DFT results

r²SCAN gives the Hf-Mn-Pt compound HfMn$_4$Pt$_{15}$ (space group #123) an absolute local spin moment on Mn including SOC of 4.08 μ_B and a total spin moment M$_{spin}$ with spin–orbit coupling (SOC) of 18.27 μB per formula unit. r²SCAN predicts that the Mg-Au-Zn compound MgAu$_3$Zn (space group #11) has an average interband dielectric loss factor ε″ over the 800–2500 nm band of 42. r2SCAN+rVV10 predicts that glassy Hf-Ta-Nb-O (cation ratio Hf:Ta:Nb = 61:33:6) (remark: a learned potential made the glass) has a density of 8.581 g/cm3, an E-modulus of 128.872 GPa, a mean cation coordination number of 6.237, a mean nearest-neighbour bond distance of 2.061 Å and a ΔE$_f$ of -3.417 eV atom⁻¹. TM predicts that NaAlSnO₄ (space group I4̄) has a ΔE$_f$ of -2.12 eV atom⁻¹. r²SCAN predicts that ThCr2Si2-type Ir$_2$YSi$_2$ has an average volume per atom of 16.4 Å³/atom. As measured, Ir2YSi2 (P4/nmm) has a volume of 16.12 Å³/atom (293 K, diffraction). HSE predicts that the Pt-Zn-Al compound PtZn$_2$Al (space group #123) has an electronic density of states near the Fermi level (within about 0.4 eV) of 0.223 states/eV per atom. GGA-PBEsol predicts that ordered MgS$_{0.5}$Se$_{0.5}$ (space group #115) has a lowest zone-center optical phonon frequency (negative if imaginary) of 74.85 cm^-1. r2SCAN+rVV10 predicts that C$_{16}$H$_{12}$Mn$_3$N$_2$O$_{16}$ (space group #2) has a C 2p PDOS per atom integrated over occupied states of 2.2, a DOS-weighted average of E − E$_{VBM}$ over occupied C 2p states of -6.48 eV, an O 2p PDOS per atom integrated over occupied states of 4.8 and a DOS-weighted average of E − E$_{VBM}$ over occupied O 2p states of -4.93 eV. r²SCAN predicts that the Mg-Pd-Ga compound Mg$_3$Pd$_3$Ga (space group #166) has a DOS(E$_F$) of 0.44 per eV per atom. HSE gives a configurationally random alloy of SrGa$_{0.4}$Al$_{3.6}$O$_7$ (space group #15) a calculated E$_g$ (with SOC) of 5.40 eV and a calculated band gap bowing parameter of 0.31 eV. DD-RSH-CAM gives Va$_{O}$ in Rh$_2$O$_3$(II) (site 4c at 0 0.55 0.25) a (0/-) acceptor level above the valence band of 1.52 eV and a (0/-) acceptor level below the conduction band of 1.03 eV. r²SCAN gives the Ti-Mn-Fe compound Ti$_2$MnFe (space group #225) (remark: doubtful) an average volume per atom of 13.0 Å³/atom.